Ionization energy
- phosphorus: 10.49 eV
- sulfur: 10.36 eV